| Formula | Space group | System | Theory | Result | observed |
|---|---|---|---|---|---|
| orthorhombic intermetallic ScNiAl2 | Cmcm | - | DFT (r2SCAN) | lattice parameter along the a axis 3.985 Å; unit-cell parameter b 9.515 Å; lattice parameter c 6.657 Å; crystal density 4.148 g cm⁻³; average nearest-neighbour interatomic distance 2.467 Å | - |
| tetragonal barium rhodium bismuth nitride Ba2RhBiN | P4/mmm | - | DFT (r2SCAN) | lattice parameter along the a axis 6.137 Å; lattice parameter c 3.739 Å | - |
| trigonal InBP2 | P3m1 | gallium substituting for indium (Ga_{In}) (site 1 of 2), on 1 of 8 sublattice sites | DFT (r2SCAN) | lattice parameter along the a axis 3.625 Å; lattice parameter c 12.54 Å; average distance from the impurity site to the 4 nearest atoms 2.283 Å; relative change in mean atomic volume -1.869 % | - |
| 1:2 ordered perovskite Ba3MgTa2O9 | - | - | SCAN | lattice parameter along the a axis 5.766 Å; lattice parameter c 7.083 Å | a = 5.774, c = 7.094 Å (diffraction) |
| monoclinic TeO2 | C2/c | bismuth substituting for tellurium (Bi_{Te}), on 1 of 8 sublattice sites | r2SCAN+rVV10 | lattice parameter along the a axis 7.129 Å; unit-cell parameter b 4.939 Å; lattice parameter c 5.324 Å; average distance from the impurity site to the 4 nearest atoms 2.225 Å; relative change in mean atomic volume -0.431 % | - |
| tetragonal intermetallic Ta2Hf5 | I4/mmm | - | DFT (r2SCAN) | lattice parameter along the a axis 3.302 Å; lattice parameter c 27.20 Å; crystal density 14.04 g cm⁻³; average nearest-neighbour interatomic distance 2.988 Å | - |
| monoclinic intermetallic Mn2Fe3 | C2/m | - | DFT (PBEsol) | lattice parameter along the a axis 11.45 Å; unit-cell parameter b 3.960 Å; lattice parameter c 2.379 Å; crystal density 8.620 g cm⁻³; average nearest-neighbour interatomic distance 2.367 Å; lattice angle β of the conventional cell 97.83 degrees | - |
| cubic ordered Sn0.5Si0.5O2 | F-43m | - | hybrid DFT (HSE06) | lattice parameter along the a axis 8.094 Å; crystal density 2.640 g cm⁻³; average nearest-neighbour interatomic distance 1.656 Å | - |
| rhombohedral TiMo2Si2C5 | R3m | biaxially strained by +1% in the (0001) plane | DFT (r2SCAN) | lattice parameter along the a axis 3.200 Å; lattice parameter c 40.42 Å; crystal density 4.947 g cm⁻³; average nearest-neighbour interatomic distance 1.946 Å; shortest bond length from Ti to its first coordination sphere 1.982 Å; first-shell Ti bond distance (max.) 2.112 Å | - |